Q: What does r2SCAN+SOC give for K3Ag3SbAs (R3m, rhombohedral) (pressurized to 1.5 GPa)?
A: The theoretical electronic band gap is 1.20 eV.

Task: estimate the HISS result for C4H5BrClN3 (P-1, triclinic) (under biaxial strain of +1.5% in the (001) plane).
Answer: theoretical electronic band gap 3.98 eV

Q: What does DFT-HSE06 give for InPTe4 (P-42c, tetragonal)?
A: The theoretical electronic band gap is 1.03 eV.

Q: What does M06-SX give for BaPbAu2As2 (P-3m1)?
A: The theoretical electronic band gap is 0.00 eV.

Task: estimate the BEEF-vdW result for BaMgAg2 (R-3m, rhombohedral).
Answer: theoretical electronic band gap 0.00 eV

Q: What does DFT-HSE06 give for gallium molybdate (Pbcn, orthorhombic)?
A: The theoretical electronic band gap is 5.28 eV.

Task: estimate the DFT-HSE06 result for AlGeO3 (P-31m, trigonal).
Answer: theoretical electronic band gap 5.04 eV

Q: What does DFT-PBEsol give for Ti7Mn8Ga (Pm-3m)?
A: The theoretical electronic band gap is 0.00 eV.

Q: What does DFT-HSE06 give for Ca6SnO8 (Fm-3m, cubic)?
A: The theoretical electronic band gap is 4.90 eV.

As measured, SrCl2 (Fm-3m) has a band gap of 7.5 eV (Cl K and L2).
Task: estimate the LDA+SOC result for fluorite-type SrCl2 (Fm-3m).
Answer: theoretical electronic band gap 4.85 eV

Q: What does DFT-r2SCAN give for La2YScS4 (P2/m, monoclinic)?
A: The theoretical electronic band gap is 0.00 eV.

Q: What does DFT-HSE06 give for Sr4AsNTe (Cmcm, orthorhombic)?
A: The theoretical electronic band gap is 1.17 eV.

Experimentally, Au5Sn (R32) has a band gap of 0 eV (a metal, no gap).
Task: estimate the optPBE-vdW result for Au5Sn (R32).
Answer: theoretical electronic band gap 0.00 eV

Q: What does M06-SX give for RbAsS3 (Immm, orthorhombic) (constrained to the CsAsS3 lattice)?
A: The theoretical electronic band gap is 2.99 eV.

Task: estimate the DFT-r2SCAN result for Ce3CuSiS7 (P63, hexagonal).
Answer: theoretical electronic band gap 0.81 eV

Task: estimate the AM05+SOC result for BaPtZnAl2 (I4mm).
Answer: theoretical electronic band gap 0.00 eV

Task: estimate the SCAN0 result for Ta4Fe2NiPtSn4 (I-4, tetragonal).
Answer: theoretical electronic band gap 1.71 eV

Q: What does DFT-HSE06 give for LaYAl2O6 (Pbcm, orthorhombic)?
A: The theoretical electronic band gap is 6.28 eV.

Task: estimate the DFT-HSE06 result for CaMgGe (P4/nmm, tetragonal).
Answer: theoretical electronic band gap 0.50 eV

Task: estimate the r2SCAN+rVV10 result for Y10O9(O2)6 (C2/m, monoclinic).
Answer: theoretical electronic band gap 3.96 eV

Q: What does SOGGA11-X give for TlAlPAs (Cc, monoclinic)?
A: The theoretical electronic band gap is 2.66 eV.

Q: What does DFT-r2SCAN give for the (0001) face of V4Mo (R-3m, rhombohedral) (17.4 Å slab)?
A: The theoretical electronic band gap is 0.00 eV.

Task: estimate the HSE03 result for LiCu3ZrTe4 (P-43m, cubic) ([001], [110] shear strain component = +3.6%).
Answer: theoretical electronic band gap 1.96 eV

Q: What does HSEsol give for BFN (Fm-3m, cubic)?
A: The theoretical electronic band gap is 2.60 eV.

Task: estimate the DFT-HSE06 result for lonsdaleite germanium (under biaxial strain of +1.5% in the (11-20) plane).
Answer: theoretical electronic band gap 0.33 eV

Task: estimate the DFT-HSE06 result for La4PAsSb2 (P2/m, monoclinic) (uniaxial strain ∥ [001]: +0.5%).
Answer: theoretical electronic band gap 0.00 eV

As measured, NaTaO3 (orthorhombic, Pnma) has a band gap of 4.1 eV (direct).
Q: What does DFT-HSE06 give for tetragonal NaTaO3 (P4/mbm)?
A: The theoretical electronic band gap is 3.81 eV.

In the lab, RhSe2 (Pnma) shows an optical gap of 0.6 eV (IrSe2 structure, polycrystal, n-type).
Q: What does DFT-r2SCAN give for RhSe2 (Pnma)?
A: The theoretical electronic band gap is 0.00 eV.

Q: What does DFT-HSE06 give for Cs2Zn(N3)4 (Pca21, orthorhombic)?
A: The theoretical electronic band gap is 5.30 eV.

Q: What does DFT-r2SCAN give for RbKZnTe (F-43m, cubic)?
A: The theoretical electronic band gap is 2.06 eV.

Measurements on Ba2YInSe5 (Cmc21) find a band gap of 2.31 eV (powder, diffuse reflectance).
Task: estimate the HISS result for Ba2YInSe5 (Cmc21) (on the r2SCAN+rVV10 structure).
Answer: theoretical electronic band gap 2.40 eV

Task: estimate the DFT-HSE06 result for C11H13N2O5PZn (P21).
Answer: theoretical electronic band gap 4.24 eV